Simulation summary

Q: What does r2SCAN meta-GGA give for CuOSbTe (Pbcm, No. 57)?
A: The copper electric field gradient (V$_{zz}$) is 2.90 ×10²¹ V/m², the asymmetry parameter of the electric field gradient at Cu is 0.23, the abs(C$_Q$) for Cu is 15.4 MHz, the Cu NQR frequency ν$_{NQR}$ (highest line) is 7.79 MHz, the oxygen electric field gradient (V$_{zz}$) is -8.53 ×10²¹ V/m² and the asymmetry parameter of the electric field gradient at O is 0.53.

Task: estimate the HSE06 hybrid DFT result for a random alloy of AgGaS0.5Se1.5 (I-42d).
Answer: calculated band gap including spin-orbit coupling 1.55 eV and calculated E$_g$ bowing factor 0.19 eV

Task: estimate the Eliashberg theory (on r²SCAN's linear response, with PBEsol's spin-orbit correction) result for TiPd5Hg2 (P4/mmm).
Answer: Sommerfeld coefficient γ (r2SCAN, SOC-corrected where applicable) 3.36 mJ/(mol K²), superconducting transition temperature from anisotropic Eliashberg theory in r2SCAN, including any correction for spin-orbit coupling 0.0 K, λ$_{ep}$ (r2SCAN, with any SOC correction) 0.09, r2SCAN superconducting transition temperature from isotropic Eliashberg theory including any spin-orbit correction 0.0 K, λ × mean-squared phonon energy 22 meV² and r2SCAN logarithmically averaged phonon energy ħω_log, with the spin-orbit coupling correction if any 12.7 meV

Task: estimate the GGA-PBEsol result for Ga$_6$La (P4/nbm, No. 125).
Answer: a 5.974 angstrom, c-axis lattice parameter 7.679 angstrom, ρ 6.752 g/cm^3, ⟨d$_{NN}$⟩ 2.582 angstrom and separation of the closest pair of atoms 2.485 angstrom
Experiment gives it a = 6.104, c = 7.705 Å (X-ray diffraction).

Q: What does r2SCAN meta-GGA give for AlAs$_2$Ga$_3$N$_2$ (Cm, No. 8)?
A: The lowest Γ-point phonon frequency excluding acoustic modes (imaginary reported as negative) is 62.60 cm-1.

Task: estimate the GGA-PBEsol result for AgCuGa$_3$Ni$_3$ (Pmm2, No. 25) (external pressure of 8 GPa).
Answer: electronic DOS in a window of about ±0.2 eV centered on the Fermi energy 0.464 states/eV per atom

Q: What does HSE06 hybrid DFT give for the AgAl$_2$CuTe$_4$ (1 0 1) surface (I-4, No. 82) (terminated by Ag over Te, from the bulk band edges)?
A: The VBM depth below vacuum is 5.41 eV.

Q: What does AMSET without the carriers' screening of phonons (r²SCAN's bands fitted to HSE06's, with spin-orbit coupling) give for Hg$_2$MgTe$_3$ (Cc, No. 9)?
A: The μ$_e$ (AMSET, 600 K) is 230 cm² V⁻¹ s⁻¹, the peak n-type thermoelectric power factor S²σ at 600 K from AMSET is 3.4 μW/(cm K²), the AMSET thermopower at n = 10¹⁹ cm⁻³ and T = 600 K is -110 μV K⁻¹, the maximum n-type thermoelectric figure of merit at 600 K for an assumed κ$_L$ is 0.17, the μ$_e$ (AMSET, 600 K, second-best axis) is 229 cm² V⁻¹ s⁻¹ and the electron POP scattering rate at 600 K (undoped crystal) is 76.4 per ps.

Q: What does r2SCAN meta-GGA give for CaRhSc (P4/nmm, No. 129)?
A: The volume per atom is 23.6 A^3/atom.

Q: What does r²SCAN+rVV10 shifted to the HSE06 gap give for Ba$_3$S$_7$V$_2$ (P6$_3$, No. 173)?
A: The calculated offset of the absorption onset above the band gap is 0.02 eV, the lowest photon energy with direct absorption coefficient α$_{dir}$ ≥ 10 μm⁻¹ is 1.73 eV and the η$_{max}$ of an ideal 0.5 μm thick solar cell (direct transitions only) is 26.9 %.

Task: estimate the optB86b-vdW result for Cd$_2$MgSe$_5$Sn$_2$ (R3m, No. 160).
Answer: electronic DOS in a window of about ±0.2 eV centered on the Fermi energy 0.047 states/eV per atom

Task: estimate the r2SCAN meta-GGA result for Cs$_3$O$_2$S$_2$Ta (Imm2, No. 44) (remark: doubtful: two programs disagree under PBEsol).
Answer: c-axis lattice parameter 7.695 angstrom